With r2SCAN+rVV10, we obtain for La<sub>2</sub>GeS (I4<sub>1</sub>/amd, no. 141) a Bader volume averaged over La sites of 23.4 Å³, a Bader volume averaged over Ge sites of 35.5 Å³ and a Bader volume averaged over S sites of 29.9 Å³. Calculations on AgGaSnSe<sub>4</sub> (I-4, no. 82) with r2SCAN and r2SCAN+rVV10 yield an electronic contribution to the dielectric constant of 7.66, a phonon contribution to the static permittivity of 2.87, a n of 2.77, a birefringence Δn of 0.019, a sub-bandgap reflectance of 0.220 and an electronic polarisability of 30.8 Å³ per formula unit. As measured, NiSi2 (Fm-3m) has a work function of 5.03 eV. Calculations on a NiSi<sub>2</sub>(201) slab (Cmce, no. 64) (terminated by Si over Ni<sub>2</sub>Si<sub>2</sub>) with DFT-r2SCAN yield a work function φ of 4.80 eV. With DFT-r2SCAN, we obtain for Y2Pd3AgSi4 (P-4m2) a Bader volume averaged over Y sites of 15.4 Å³, a Bader volume averaged over Pd sites of 20.8 Å³, a Bader volume averaged over Ag sites of 18.6 Å³ and a Bader volume averaged over Si sites of 15.5 Å³. With DFT-r2SCAN, we obtain for epsilon-TaN (P-62m, no. 189) (at 600 K) a median speed of heat-carrying phonons along the lowest-κ direction of 1.6 km s⁻¹ and a median phonon lifetime (heat-carrying modes, minimum-κ direction) of 55 ps. With OFR2, we obtain for ordered Hf<sub>0.25</sub>Zr<sub>0.25</sub>Ti<sub>0.5</sub>Te<sub>2</sub> (P2/m, no. 10) (1 + 1 superlattice) (remark: doubtful: the k-mesh, or the interpolation on it, may be too coarse) an average DOS within approximately ±0.4 eV of the Fermi level of 0.413 states/eV per atom. Calculations on TaMn2FeC (P4/mmm) with DFT-r2SCAN yield a real permittivity ε′ at 633 nm of 18 and an Im(ε) at 633 nm of 27. With DFT-r2SCAN, we obtain for Ba<sub>3</sub>La<sub>2</sub>UN<sub>6</sub> (C2/m, no. 12) an electric field gradient (EFG) V<sub>zz</sub> at lanthanum nuclei of 17.5 ×10²¹ V/m², a η<sub>Q</sub>(La) of 0.10, a La quadrupolar coupling constant C<sub>Q</sub> (absolute value) of 87.1 MHz and a max. NQR freq. (La) of 18.7 MHz. Calculations on NbCuGa (P21/m) with DFT-r2SCAN yield a volume per atom of 14.9 Å³ per atom. With DFT-HSE06, we obtain for Rb<sub>2</sub>ZnSiO<sub>4</sub> (I-4, no. 82) a calculated band gap of 5.50 eV. Calculations on La<sub>2</sub>YSn<sub>7</sub> (Cmmm, no. 65) with DFT-r2SCAN yield a calculated band gap of 0.00 eV. With DFT-r2SCAN, we obtain for Mg8Ni2Ir (C2/m) an ε<sub>2</sub> at 3 eV excluding the intraband (Drude) term of 12 and an ε<sub>2</sub> at 5 eV excluding the intraband (Drude) term of 4.2. Calculations on amorphous Ge39Se40Te21 with r2SCAN+rVV10 (remark: a learned potential made the glass) yield a site-averaged Ge Born charge of 2.24 e, a site-averaged Se Born charge of -1.68 e and a site-averaged Te Born charge of -0.95 e. Calculations on La2AuSn3 (Fmmm) with DFT-r2SCAN yield a density of states at the Fermi energy including spin-orbit interaction of 0.39 per eV per atom. Calculations on Na<sub>2</sub>PuF<sub>6</sub> (Immm, no. 71) with DFT-r2SCAN yield an E<sub>hull</sub> of 7 meV atom⁻¹, an atomisation energy per atom of 4.73 eV per atom, a crystal density of 5.50 g/cm^3 and a ΔE<sub>f</sub> with SOC of -3.555 eV per atom. Calculations on a film of L12 CuAu<sub>3</sub> (100) on cubic SrN<sub>2</sub>O<sub>6</sub> (100) with r2SCAN+rVV10 yield a shortest interatomic distance across the interface of 2.07 Å and a potential step due to the interface dipole of 0.11 eV. Calculations on PbSi<sub>6</sub>C (P-42m, no. 111) with MACE-MPA-0 (machine-learned potential) (remark: doubtful: it relaxed to a cell whose proportions differ from the given one's by over 8%) yield a formation energy per atom of 0.33 eV per atom. Measurements on In2Te3 (F-43m) find a volume of 35.18 Å³/atom (diffraction). With r2SCAN+rVV10, we obtain for In<sub>2</sub>Te<sub>3</sub> (C2/m, no. 12) a volume per atom of 35.5 Å³ per atom. With r2SCAN with HSE06 band edges, we obtain for Ge on As's site in IrAs3 (Im-3) (in the growth that favours it most) (remark: Its formation energy is below zero at every Fermi level, so either the crystal takes up this defect in bulk, or a competing phase that would limit it isn't listed) a formation energy with the Fermi level at midgap of -0.59 eV. Calculations on MgAg2Ga (Fm-3m) with DFT-r2SCAN yield a 4d-projected electron count per Ag site in the occupied bands of 9.8, a centroid of the occupied Ag 4d PDOS (E<sub>F</sub> = 0) of -5.66 eV, a 4s-projected electron count per Ga site in the occupied bands of 1.5, a centroid of the occupied Ga 4s PDOS (E<sub>F</sub> = 0) of -6.73 eV, a 4p-projected electron count per Ga site in the occupied bands of 3.2 and a centroid of the occupied Ga 4p PDOS (E<sub>F</sub> = 0) of -3.20 eV. Calculations on a neutral N vacancy in AlZr<sub>6</sub>N<sub>4</sub> (P6<sub>3</sub>/mmc, no. 194) with DFT-r2SCAN yield a change in net magnetic moment per vacancy of 0.00 Bohr magnetons. Calculations on La<sub>5</sub>Ni<sub>5</sub>Cu<sub>2</sub> (C2/m, no. 12) with DFT-r2SCAN yield a width of the hyperbolic region of 0.00 eV and a mean imaginary part of the interband dielectric function from 800 to 2500 nm of 38. In the lab, CuI (F-43m) shows a Debye temperature of 181 K (zincblende). Calculations on gamma-CuI with r2SCAN0 yield a Debye characteristic temperature of 177 K. Calculations on Ag<sub>2</sub>AlBSe<sub>4</sub> (I-4, no. 82) with DFT-r2SCAN yield a bandgap pressure coefficient α<sub>P</sub> of 64.9 meV/GPa, a calculated bandgap volume deformation potential α<sub>V</sub> of -4.42 eV, a calculated V(∂E<sub>g</sub>^dir/∂V) of -3.95 eV and a bulk modulus of 68.1 GPa.